DFT results

With GGA-PBEsol, we obtain for CrB-type PbBa (remark: doubtful) a Fermi-surface average of vF of 3.689 10⁵ m/s.
With GGA-PBEsol, we obtain for the (11-20) facet of ordered Mg0.5Zn0.5O (P3m1) (6.6 Å slab) (remark: doubtful: it includes the strain energy of another functional's geometry) an E_surf of 1.38 J m⁻².
Calculations on ReF4 (P4_2/mnm) with r2SCAN+rVV10 yield a maximum local magnetic moment of 1.29 Bohr magnetons, a μ_0M_s of 0.00 T and an energy of the lowest non-ferromagnetic order relative to the ferromagnetic state of -72 meV per magnetic atom.
Calculations on Sc replacing Nb (Sc_Nb) (site 1 of 2) in W3Nb3C5 (Cm) (x_Sc = 16.7%) with GGA-PBE yield a density of states within about 0.4 eV of the Fermi energy of 0.363 states/eV per atom.
Calculations on Co5Pt (P-62m) (double counting: fixed, kelvin: 600) with PBEsol+DMFT at 600 K with a fixed double counting yield a magnetic-ion contribution to the states at the poorer edge of the DMFT gap (0 if there is no gap or a wide band sets it) of 0.0 % and a DMFT lasting moment m averaged over the Co sites of 0.8 Bohr magnetons.
With GGA-PBE, we obtain for EuNaCs2Br6 (Fm-3m) a volume of 39.1 A^3/atom.
Calculations on a two-dimensional structure of SnTiS2Se2 (P2/m) (thickness 1 layer) with RPBE (remark: doubtful: it includes the strain energy of another functional's geometry) yield an energy of cleavage of -0.24 J m⁻².
Calculations on LiPt3 (Pm-3m) (on the lattice of LiAu3) with GGA-PBEsol yield an average nearest-neighbor distance ⟨dNN⟩ of 2.817 Å and a mean distance d_avg of the 12 nearest atoms from the Pt site of 2.817 Å.
With r²SCAN, we obtain for Ti3Se4 (C2/m) a volume of 20.2 A^3/atom.
Calculations on NaSiBO4 (R3c) with r2SCAN+rVV10 (remark: without LO-TO splitting) yield a highest-frequency Γ mode without LO–TO splitting of 1180 cm^-1.
With GGA-PBEsol, we obtain for RhNaCs2F6 (Fm-3m) a formation energy from the elements of -2.38 eV atom⁻¹.
As measured, RuTa (P4/mmm) has a volume of 15.37 Å³/atom (diffraction). With GGA-PBEsol, we obtain for RuTa (R-3m) a volume of 15.7 A^3/atom.